First-principles data

Compound; Symmetry; lab value; Functional; V/N [A^3/atom]
Nb2Cd2O7; C2/m; Nb2Cd2O7 (Fd-3m): volume 12.67 Å³/atom (diffraction); r2SCAN; 15.5
ordered Cd0.75Hg0.25Se0.25Te0.75; Cm; -; PBEsol; 32.7
NaKRbP; P63mc; -; HSE06; 32.5
cubic double perovskite InKCs2Cl6; -; -; MACE-MPA-0 (machine-learned potential); 34.5